DFT results

When MgB2C2 (Cmce) is calculated with HSE06, the ε_inf is 7.88, the refractive index is 2.81, the refractive index anisotropy (Δn) is 0.680, the reflectance R (hν < E_g) is 0.225 and the α_e is 7.90 Å³ per formula unit. We ran HSE06 on BaLiAs (P-6m2) and found that its ε_inf is 7.79, its refractive index is 2.79, its refractive index anisotropy (Δn) is 0.354, its reflectance R (hν < E_g) is 0.223 and its α_e is 13.3 Å³ per formula unit. When Ni2ScAsO6 (R3) is calculated with HSE06, the ε_inf is 4.26, the refractive index is 2.06, the refractive index anisotropy (Δn) is 0.016, the reflectance R (hν < E_g) is 0.121 and the α_e is 12.5 Å³ per formula unit. When cation-ordered orthorhombic TiZnN2 is calculated with r2SCAN, the ε_inf is 7.25, the ε_ionic is 7.49, the refractive index is 2.69, the refractive index anisotropy (Δn) is 0.092, the reflectance R (hν < E_g) is 0.210 and the α_e is 7.72 Å³ per formula unit. When RhNbGe (F-43m) is calculated with HSE06, the ε_inf is 18.7, the refractive index is 4.32, the refractive index anisotropy (Δn) is 0.000, the reflectance R (hν < E_g) is 0.389 and the α_e is 10.7 Å³ per formula unit. We ran HSE06 on CsMoP2O7 (P21/c) and found that its ε_inf is 2.81, its refractive index is 1.68, its refractive index anisotropy (Δn) is 0.020, its reflectance R (hν < E_g) is 0.064 and its α_e is 15.0 Å³ per formula unit. When NiZnMg14O16 (P4/mmm) is calculated with r2SCAN+U and HSE06, the ε_inf is 3.17, the ε_ionic is 7.16, the refractive index is 1.78, the refractive index anisotropy (Δn) is 0.015, the reflectance R (hν < E_g) is 0.079 and the α_e is 29.8 Å³ per formula unit. We ran r2SCAN and HSE06 on AuCaF4 (I4/mcm) and found that its ε_inf is 2.65, its ε_ionic is 3.95, its refractive index is 1.63, its refractive index anisotropy (Δn) is 0.086, its reflectance R (hν < E_g) is 0.057 and its α_e is 7.16 Å³ per formula unit. When BiLaBa3S6 (R-3c) is calculated with r2SCAN and r2SCAN+rVV10, the ε_inf is 5.90, the ε_ionic is 13.5, the refractive index is 2.43, the refractive index anisotropy (Δn) is 0.189, the reflectance R (hν < E_g) is 0.174 and the α_e is 46.7 Å³ per formula unit. When M-SbOF is calculated with r2SCAN and r2SCAN+rVV10, the ε_inf is 3.75, the ε_ionic is 9.77, the refractive index is 1.94, the refractive index anisotropy (Δn) is 0.122, the reflectance R (hν < E_g) is 0.102 and the α_e is 5.52 Å³ per formula unit. When MnP2S6 (C2) is calculated with r2SCAN+rVV10 and HSE06, the ε_inf is 8.61, the ε_ionic is 2.01, the refractive index is 2.93, the refractive index anisotropy (Δn) is 0.919, the reflectance R (hν < E_g) is 0.242 and the α_e is 32.2 Å³ per formula unit. We ran r2SCAN on CaAsP (C2) and found that its ε_inf is 11.9, its ε_ionic is 5.41, its refractive index is 3.45, its refractive index anisotropy (Δn) is 0.685, its reflectance R (hν < E_g) is 0.303 and its α_e is 12.9 Å³ per formula unit. When CaCu3O4 (Cmmm) is calculated with r2SCAN and HSE06, the ε_inf is 4.64, the ε_ionic is 5.86, the refractive index is 2.15, the refractive index anisotropy (Δn) is 0.522, the reflectance R (hν < E_g) is 0.134 and the α_e is 12.6 Å³ per formula unit. When MgCdS2 (I-42d) is calculated with r2SCAN, the ε_inf is 4.50, the ε_ionic is 2.99, the refractive index is 2.12, the refractive index anisotropy (Δn) is 0.001, the reflectance R (hν < E_g) is 0.129 and the α_e is 12.3 Å³ per formula unit. We ran r2SCAN and r2SCAN+rVV10 on AgLaBaSe3 (Cmcm) and found that its ε_inf is 6.40, its ε_ionic is 8.13, its refractive index is 2.53, its refractive index anisotropy (Δn) is 0.142, its reflectance R (hν < E_g) is 0.188 and its α_e is 26.3 Å³ per formula unit. We ran r2SCAN on InCuS2 (I-42d) (remark: a coarse k-mesh leaves it low) and found that its clamped-ion permittivity is 8.3. As measured, InCuS2 (I-42d) has an electronic permittivity of 6.3 (298 K, from refractive index squared). We ran HSE06 on KY2CuS4 (Cmcm) and found that its ε_inf is 5.35, its refractive index is 2.31, its refractive index anisotropy (Δn) is 0.175, its reflectance R (hν < E_g) is 0.157 and its α_e is 25.7 Å³ per formula unit. When EuAl2Se4 (Cccm) is calculated with r2SCAN+rVV10 and HSE06, the ε_inf is 5.34, the ε_ionic is 3.56, the refractive index is 2.31, the refractive index anisotropy (Δn) is 0.127, the reflectance R (hν < E_g) is 0.157 and the α_e is 25.6 Å³ per formula unit. We ran r2SCAN and r2SCAN+rVV10 on BaIn2As2 (P2/m) and found that its ε_inf is 12.0, its ε_ionic is 7.09, its refractive index is 3.47, its refractive index anisotropy (Δn) is 0.159, its reflectance R (hν < E_g) is 0.305 and its α_e is 27.7 Å³ per formula unit. When monoclinic SiAs (C2/m) is calculated with r2SCAN and r2SCAN+rVV10, the ε_inf is 9.47, the ε_ionic is 0.64, the refractive index is 3.08, the refractive index anisotropy (Δn) is 0.539, the reflectance R (hν < E_g) is 0.260 and the α_e is 8.07 Å³ per formula unit. We ran r2SCAN on BeZnS2 (Pna2_1) and found that its ε_inf is 5.22, its ε_ionic is 2.74, its refractive index is 2.28, its refractive index anisotropy (Δn) is 0.035, its reflectance R (hν < E_g) is 0.153 and its α_e is 9.39 Å³ per formula unit. We ran r2SCAN on Ba3Bi2(PO4)4 (C2/c) and found that its ε_inf is 3.24, its ε_ionic is 12.5, its refractive index is 1.80, its refractive index anisotropy (Δn) is 0.100, its reflectance R (hν < E_g) is 0.082 and its α_e is 37.8 Å³ per formula unit. When Rb3BAs2 (C2/c) is calculated with r2SCAN and r2SCAN+rVV10, the ε_inf is 4.25, the ε_ionic is 3.58, the refractive index is 2.06, the refractive index anisotropy (Δn) is 0.472, the reflectance R (hν < E_g) is 0.120 and the α_e is 25.2 Å³ per formula unit. When FeLi3N2 (Ibam) is calculated with HSE06, the ε_inf is 5.55, the refractive index is 2.36, the refractive index anisotropy (Δn) is 0.493, the reflectance R (hν < E_g) is 0.163 and the α_e is 7.92 Å³ per formula unit. We ran r2SCAN+U and HSE06 on V2ScO6 (Cm) and found that its ε_inf is 4.10, its ε_ionic is 11.4, its refractive index is 2.02, its refractive index anisotropy (Δn) is 0.111, its reflectance R (hν < E_g) is 0.115 and its α_e is 14.6 Å³ per formula unit. We ran HSE06 on SrPtP2O8 (C2/c) and found that its ε_inf is 3.33, its refractive index is 1.82, its refractive index anisotropy (Δn) is 0.109, its reflectance R (hν < E_g) is 0.085 and its α_e is 16.0 Å³ per formula unit. When HfGaInF6 (C2) is calculated with r2SCAN (remark: has imaginary modes), the ε_inf is 2.75, the refractive index is 1.66, the refractive index anisotropy (Δn) is 0.074, the reflectance R (hν < E_g) is 0.061, the α_e is 15.7 Å³ per formula unit and the highest LO frequency of the IR-active modes is 586 cm-1. We ran r2SCAN on PdYF5 (P-1) and found that its ε_inf is 2.46, its ε_ionic is 4.04, its refractive index is 1.57, its refractive index anisotropy (Δn) is 0.153, its reflectance R (hν < E_g) is 0.049 and its α_e is 8.98 Å³ per formula unit. We ran r2SCAN on Hf2SrBaO6 (I-42m) (remark: has imaginary modes) and found that its ε_inf is 4.21, its refractive index is 2.05, its refractive index anisotropy (Δn) is 0.017, its reflectance R (hν < E_g) is 0.119, its α_e is 17.5 Å³ per formula unit and its highest LO frequency of the IR-active modes is 701 cm-1. When quartz-type BPO4 (P3_121) is calculated with HSE06, the ε_inf is 2.65, the refractive index is 1.63, the refractive index anisotropy (Δn) is 0.015, the reflectance R (hν < E_g) is 0.057 and the α_e is 4.87 Å³ per formula unit. In the lab, it shows a refractive index of 1.642 (quartz type, at 589 nm). In the lab, BPO4 (I-4) shows a size of the birefringence of 0.0052 (at 1014 nm). In the lab, BPO4 (tetragonal I-4) shows an electronic permittivity of 2.7 (single crystal, in the basal plane, 300 K, FTIR reflectivity). We ran r2SCAN on Ni2In-type SrF2 (remark: has imaginary modes) and found that its ε_inf is 2.41, its refractive index is 1.55, its refractive index anisotropy (Δn) is 0.046, its reflectance R (hν < E_g) is 0.047, its α_e is 3.20 Å³ per formula unit and its highest LO frequency of the IR-active modes is 455 cm-1. Measurements on SrF2 (Fm-3m) find a refractive index of 1.44. Measurements on SrF2 (fluorite, Fm-3m) find an electronic permittivity of 2.07 (80 K) and a zone-centre LO phonon of 382 cm⁻¹ (298 K). When MgS (F-43m) is calculated with HSE06, the ε_inf is 3.74, the refractive index is 1.93, the refractive index anisotropy (Δn) is 0.000, the reflectance R (hν < E_g) is 0.101 and the α_e is 5.18 Å³ per formula unit. In the lab, MgS (Fm-3m) shows a refractive index of 2.268 (at 589 nm, 298 K). In the lab, MgS (rock-salt, Fm-3m) shows an electronic permittivity of 5.11.